Fe(SeO3)F (space group P21/c) was studied in r2SCAN+U, where its splitting between the top valence band and the next same-spin band equals 0.00 eV.
Within r²SCAN, the Ca-Mg-Al compound Ca4MgAl2 (space group R-3m) is found to have an unscreened Drude ħω_p of 2.06 eV, a lowest plasmon energy of 10.71 eV, an absorptance averaged over the solar spectrum in the opaque limit of 45 %, a visible light transmission (VLT) through a 10 nm film of 33 %, a hyperbolic window width of 0.00 eV and an interband ε2 averaged over 800–2500 nm of 29.
the Mg-Ni-Zn compound Mg2NiZn (space group Fm-3m) was studied in LDA (remark: without LO-TO splitting), where its highest optical phonon frequency at Γ equals 297 1/cm.
the (001) IrCs2OCl5 surface (space group Cmcm) (4.3 Å thick layer) was studied in HISS, where its E_vac − E_VBM equals 7.82 eV.
Within r²SCAN, the Mg-Zr-Al compound MgZrAl2 (space group P4/mmm) is found to have an interband ε2 averaged over 800–2500 nm of 18.
Within r2SCAN+rVV10 and r2SCAN, HgBeTe2 (mercury beryllium telluride) (space group Pna21) is found to have a centre of the most intense infrared absorption band of 426 1/cm, an absolute infrared intensity of the most intense band of 210 km/mol, a summed IR intensity ΣI_IR of 1031 km/mol and a highest infrared-active longitudinal optical mode frequency of 465 1/cm.
Within r²SCAN, the Fe-Pd-Au compound FePdAu (space group Cmcm) is found to have a volume-normalised absorption cross-section of a small spherical particle in water over 400–700 nm of 16 μm²/μm³ and a volume-normalised absorption cross-section of a small spherical particle in water over 700–1350 nm of 5.3 μm²/μm³.
Within r2SCAN+D3(BJ)-ATM, ordered CuAl0.5Ga0.5S0.5Te1.5 (space group P1) (remark: doubtful) is found to have an orientationally averaged electronic relative permittivity εr,∞ of 9.360 and a long-wavelength index of refraction (isotropic average) of 3.059.
C9H11MnN9O2 (space group C2/c) was studied in r2SCAN+rVV10, where its saturation magnetic polarisation Js equals 0.19 T.
CaGa2P2 (calcium gallium phosphide) (space group P63/mmc) was studied in r2SCAN with spin–orbit coupling (remark: The undoped crystal's own electrons and holes change the coefficient by 10 μV/K or more up to 10¹⁸ per cm³ at 600 K and up to 10¹⁹ at 900 K, and the second set's often at heavier doping and lower temperature too. Those values hang on the gap, and on giving electrons and holes the same relaxation time. r2SCAN usually makes a gap too narrow. HSE06 gives these bands a gap of 0.76 eV), where its intrinsic Seebeck coefficient at 300 K equals 153 μV K⁻¹ and its intrinsic Seebeck coefficient at 600 K equals 30 μV K⁻¹.
Pd2InTi (space group P4/mmm) was studied in PBEsol (remark: without LO-TO splitting), where its highest optical phonon frequency at Γ equals 238 1/cm.
the Sm-Zn-Tl compound SmZnTl (space group P63/mmc) was studied in r²SCAN, where its absorptive part of the interband relative permittivity at 0.5 eV equals 87, its absorptive part of the interband relative permittivity at 0.75 eV equals 37, its absorptive part of the interband relative permittivity at 1 eV equals 21, its absorptive part of the interband relative permittivity at 1.25 eV equals 26, its absorptive part of the interband relative permittivity at 1.5 eV equals 25 and its absorptive part of the interband relative permittivity at 2 eV equals 15.
La2Br5 (lanthanum bromide) (space group P21/m) was studied in r2SCAN+rVV10, where its mean net atomic charge of La from Bader analysis equals 1.76 e and its mean net atomic charge of Br from Bader analysis equals -0.70 e.
TlAgMnI4 (thallium silver manganese iodide) (space group I-4) was studied in r2SCAN+U+rVV10, where its effective mass of electrons equals 1.20 m_e.
Within r²SCAN, Ag2HgF4 (silver mercury fluoride) (space group Imma) is found to have a heat of formation of -1.29 eV per atom.
CsK2MnSe4 (cesium potassium manganese selenide) (space group I-42m) was studied in PBEsol, where its volume per atom equals 35.2 Å³ per atom.
ScAuO2 (space group P63/mmc) was studied in N12, where its heat of formation equals -2.16 eV per atom.
Within HSE12, Heusler MnRh2Sn (space group Fm-3m) is found to have a frequency of the lowest Γ-point optical mode (negative values denote imaginary frequencies) of 177.0 1/cm.
the Sc-Zr-Ni compound ScZrNi (space group Cm) was studied in r²SCAN, where its plasma frequency ωp equals 2.10 eV, its vF,rms equals 2.01 ×10⁵ m/s, its ρ·λ equals 25.2 ×10⁻¹⁶ Ω m², its plasma frequency along the direction where it is lowest equals 1.37 eV, its max. plasma freq. equals 2.83 eV and its ρλ product along the best axis equals 15.6 ×10⁻¹⁶ Ω m².
A tellurium atom occupying an antimony lattice site in ScSbSe3 (space group P21/m) was studied in r2SCAN+rVV10 with HSE06 band edges, where its donor level (+/0) above Ev equals 0.23 eV, its donor level (+/0) below Ec equals 0.90 eV, its acceptor level (0/-) above Ev equals 0.29 eV and its acceptor level (0/-) below Ec equals 0.84 eV.
Co2AlSi2 (cobalt aluminum silicide) (space group P-3m1) (biaxially strained by +1.5% in the (10-10) plane) was studied in r²SCAN, where its c-axis lattice parameter equals 4.652 Å, its mass per unit volume equals 5.432 g/cm3, its average distance from each atom to its closest neighbor equals 2.292 Å, its min. Si–1NN distance equals 2.276 Å, its distance from silicon to the furthest atom in its first coordination sphere equals 2.790 Å and its εzz (z normal to the (10-10) plane) equals -0.863 %.
ZnMn4FeN6 (zinc manganese iron nitride) (space group C2/m) was studied in r²SCAN, where its shear modulus μ equals 115 GPa and its Young's modulus E equals 295 GPa.
MgFe4P4O16 (space group P1) was studied in HSE06, where its computed Eg (direct) equals 1.97 eV.
The (011) facet of Nd3Cu4Ge4 (neodymium copper germanide) (space group Immm) (outermost layer Nd, subsurface Cu and Ge) was studied in r²SCAN, where its surface energy γ equals 1.23 J m-2.
Within PBEsol, ordered Ag5ZnAs0.5P0.5 (space group I4/mmm) is found to have an aggregate compressional wave velocity VP of 3.844 km s⁻¹, a transverse sound velocity vt of the polycrystalline aggregate of 1.691 km s⁻¹ and an elastic Debye temperature θD of 220.1 K.
carbon (C) (space group R-3m) (+0.5% strain applied along the [0001] axis) was studied in LDA, where its volume per atom equals 8.9 Å³ per atom. As measured, unstrained C (Fd-3m) has a volume of 5.67 Å³/atom (323 K, diffraction).
the Cu-Zn-Al compound Cu8Zn2Al (space group Immm) was studied in r²SCAN, where its mean net atomic charge of Cu from Bader analysis equals -0.28 e, its mean net atomic charge of Zn from Bader analysis equals 0.25 e and its mean net atomic charge of Al from Bader analysis equals 1.72 e.
Pt3Se8 (platinum selenide) (space group R-3) was studied in LDA, where its density of states within about 0.4 eV of the Fermi energy equals 0.513 states/eV per atom.
Within r2SCAN with HSE06 band edges, F on O's site in brannerite-type ZnV2O6 (space group C2/m) (site 4i at 0.35 0 0.89) is found to have a zero-phonon line energy E_ZPL for capture of a hole by the defect with charge 0 of 2.37 eV, a relaxation energy E_rel (hole capture, initial charge 0) of 0.46 eV, a mean phonon energy of the q → q + 1 hole-capture transition with q = 0 of 93 meV, a lower bound on the Huang–Rhys factor S for hole capture in charge state 0 of 4.9, a classical activation energy for non-radiative capture of a hole by the defect with charge 0 of 2.01 eV and a free-to-bound emission peak (radiative hole capture, initial q = 0) of 1.91 eV.
Within r²SCAN, Ta6VRu5 (space group Cmmm) is found to have a plasma frequency ωp of 3.81 eV, a vF,rms of 3.65 ×10⁵ m/s, a ρ·λ of 13.8 ×10⁻¹⁶ Ω m², a plasma frequency along the direction where it is lowest of 3.08 eV, a max. plasma freq. of 4.41 eV and a ρλ product along the best axis of 10.3 ×10⁻¹⁶ Ω m².
Within r²SCAN, Ba3ZrF10 (barium zirconium fluoride) (space group Cmcm) is found to have an upper limit of the phonon spectrum of 548 1/cm, a highest LO phonon frequency at Γ of 548 1/cm, a first moment of the normalized phonon density of states of 229 1/cm, a Debye temperature from the mean lattice vibrational frequency of 440 K, a largest phonon band gap of 0 1/cm and an E_ZPE of 42.6 meV atom⁻¹.
Within HSE06, WC-type niobium nitride (space group P-6m2) ([11-20], [1-100] shear strain component = +4.5%) is found to have a density of states within about 0.2 eV of the Fermi energy of 0.033 states/eV per atom, a strain-induced change in total energy of 15.00 meV atom⁻¹ and a shear stress τ of 10.17 GPa.